Simulation summary

crystal	symmetry	case	method	remark	result	experimental value
Ga-1212 (GaCu2YSr2O7)	-	-	r2SCAN	-	field gradient Vzz (Sr) -3.18 ×10²¹ V/m²; field gradient's asymmetry (Sr) 0.55; quadrupole coupling size (Sr) 23.5 MHz; highest NQR line (Sr) 3.82 MHz; field gradient Vzz (Y) -2.70 ×10²¹ V/m²; field gradient's asymmetry (Y) 0.16	-
PdRh2Y4	I-42d	-	r2SCAN	-	electrons per atom (filled shells, Y 4d) 1.9; band centre from the Fermi level (filled shells, Y 4d) -2.24 eV; electrons per atom (filled shells, Rh 4d) 8.5; band centre from the Fermi level (filled shells, Rh 4d) -2.47 eV; electrons per atom (filled shells, Pd 4d) 9.3; band centre from the Fermi level (filled shells, Pd 4d) -3.64 eV	-
DyKS2	R-3m	Co atom occupying a Dy lattice site	r²SCAN+rVV10 with HSE06 band edges	further charges may be stable	emission width at 300 K (electron capture at charge +1) 0.34 eV	-
Ti3La2O9	C2/m	missing O atom, Wyckoff 2c, x = 0, y = 0, z = 0.5, in the chemical potential limit that most favors the defect	r²SCAN with HSE06 band edges	further charges may be stable; The perfect crystal gains by a distortion that a defect or a carrier set off in another calculation, so it is probably unstable at 0 K, and these numbers are for the undistorted form	formation energy with Fermi level at valence band top (charge +2) -6.55 eV; formation energy with Fermi level at valence band top (charge +1) -3.00 eV; formation energy with Fermi level at valence band top (charge 0) 0.56 eV	-
Ba2As	Cmc2_1	-	HSE06	-	calculated band gap 0.4 eV	-
lithium gallate	Pna2_1	-	r2SCAN	-	lattice thermal conductivity along a at 300 K by the Boltzmann equation in r2SCAN 21.91 W/(m K); lattice thermal conductivity along b at 300 K by the Boltzmann equation in r2SCAN 20.14 W/(m K); lattice thermal conductivity along c at 300 K by the Boltzmann equation in r2SCAN 23.31 W/(m K); free path beyond which half of the heat is carried at 300 K by the Boltzmann equation in r2SCAN 125.1 nm; mean lattice thermal conductivity with one isotope of each element at 300 K by the Boltzmann equation in r2SCAN 22.23 W/(m K); share of the heat-carrying phonons' scattering that is by four-phonon collisions at 300 K by the Boltzmann equation in r2SCAN 3.7 %	thermal conductivity = 17 W/(m K) (single crystal, 295 K, 3-omega)
cadmium germanium nitride	I-42d	-	LAK	-	volume 14 Å³/atom	-
Cu3FrSeS	P3m1	-	r²SCAN+rVV10	-	electron effective mass 0.55 m_e	-
GaZn2Ag9	P4/mmm	-	r2SCAN	-	interband ε2 (0.5 eV) 91; interband ε2 (0.75 eV) 34; interband ε2 (1 eV) 17; interband ε2 (1.25 eV) 11; interband ε2 (1.5 eV) 9.0; interband ε2 (2 eV) 6.1	-
CuAl2-type NiZr2	-	-	r2SCAN	-	electrons per atom (filled shells, Zr 4d) 3.2; band centre from the Fermi level (filled shells, Zr 4d) -1.59 eV; electrons per atom (filled shells, Ni 3d) 8.8; band centre from the Fermi level (filled shells, Ni 3d) -2.36 eV	-
Cs3Tl2I3Br2	I4/mmm	-	r²SCAN+rVV10	-	energy above hull 140 meV/atom; cohesive energy 2.77 eV/atom; density 4.15 g/cm³; formation energy with spin-orbit coupling -1.296 eV/atom	-
Nb2Hf2C2SeS	P-6m2	1/1 SL	HSE06	doubtful: it includes the strain energy of another functional's geometry	formation energy -1.2 eV/atom	-
β-Ga2O3	C2/m	Sn on Ga's site, site 4i at 0.34 0 0.19	r²SCAN with HSE06 band edges	-	transition level below conduction band (+1/0) 0.03 eV	Ga2O3 (β, C2/m): defect level below the conduction band = 10 meV (for Sn, donor, activation energy)
Rh6VTi	P4/mmm	-	r2SCAN	-	width of hyperbolic range 0.00 eV; mean interband ε2 from 800 to 2500 nm 55	-
GeSi3	R3m	(0001) biaxial strain, ε = +1.6%	PBEsol	-	energy relative to the unstrained cell 6.561 meV/atom; mean in-plane stress, positive in tension 3.121 GPa	-
PdBaS2	Cmcm	-	r²SCAN+rVV10	-	quadrupole coupling size (S) 21.3 MHz; highest NQR line (S) 10.7 MHz	-
zinc orthotitanate	I-42d	H in an interstitial position	the study of a defect (r²SCAN, against HSE06's band edges, with one trapped carrier's self-interaction removed)	-	defect's formation energy in mid-gap, under the growth that favours it 0.37 eV	-
lithium magnesium orthosilicate	Pc	(010) face	r²SCAN+rVV10	-	surface semilocal electron affinity 0.54 eV; surface semilocal ionisation energy 6.33 eV	-
chalcopyrite cadmium silicon arsenide	I-42d	missing As atom	DD-RSH-CAM	further charges may be stable	transition level above valence band (+3/+1) 0.07 eV; transition level below conduction band (+3/+1) 1.44 eV; transition level above valence band (+1/0) 0.37 eV; transition level below conduction band (+1/0) 1.14 eV; transition level above valence band (0/-1) 0.51 eV; transition level below conduction band (0/-1) 1.00 eV	-
hexagonal LaGa2(10-11) covered by hexagonal Mg(0001), lattice match 3	-	-	r²SCAN+rVV10	-	work of separation 1.42 J/m²; shortest distance across 2.70 Å; contact potential 0.103 eV	-
VNaK2Br6	Fm-3m	-	HSE06	-	calculated least direct gap 2.61 eV	-
Al2SeO6	Pnnm	-	r2SCAN	-	volume 9 Å³/atom	-
CuAlBaAs2	I-4m2	-	OFR2	-	volume 21 Å³/atom	-
BaSb2Te4	R-3m	-	DD-RSH-CAM	-	calculated band gap 0.7 eV	-
SnNpNa2O6	P2_1/c	-	r²SCAN+U	-	formation energy -2.4 eV/atom	-
HfTeSe4	Cmc2_1	-	HSE06	-	calculated least direct gap 0.69 eV	-
AgLaSrS3	Pnma	-	r²SCAN+rVV10	-	formation energy -1.9 eV/atom	-
In2CuAu3	P4mm	Pb atom occupying an In lattice site (next to 6 Au and 4 Cu), 1 in every 8 substituted	LDA	-	density of states within about 0.4 eV of the Fermi level 0.320 states/eV per atom	-
Cd3Mg2Se5	I-4m2	-	r²SCAN+rVV10	-	electron density of states mass 0.16 m_e; effective density of conduction states at 300 K 1.6e+18 per cm³; distance to the next conduction band 1.51 eV; hole mass 1.0 m_e; hole density of states mass 2.0 m_e; effective density of valence states at 300 K 7.1e+19 per cm³	-
Pt5Pd2Ti2	C2/m	-	r2SCAN	-	unscreened plasma energy of free electrons 3.69 eV; least unscreened plasma energy over polarisations 3.19 eV; sunlight absorbed by an opaque piece 37 %; daylight through a 10 nm film 11 %; width of hyperbolic range 0.00 eV; mean interband ε2 from 800 to 2500 nm 48	-
Al7P4Sb3	R3m	-	PET-OMAD-S (machine-learned potential)	-	volume 24 Å³/atom	-
ZnMo4Ta5	P4/mmm	-	r2SCAN	-	states at the Fermi level per eV per atom of its element (Ta 5d) 0.48; states at the Fermi level per eV per atom of its element (Mo 4d) 0.64; states at the Fermi level per eV per atom of its element (Zn 3d) 0.022	-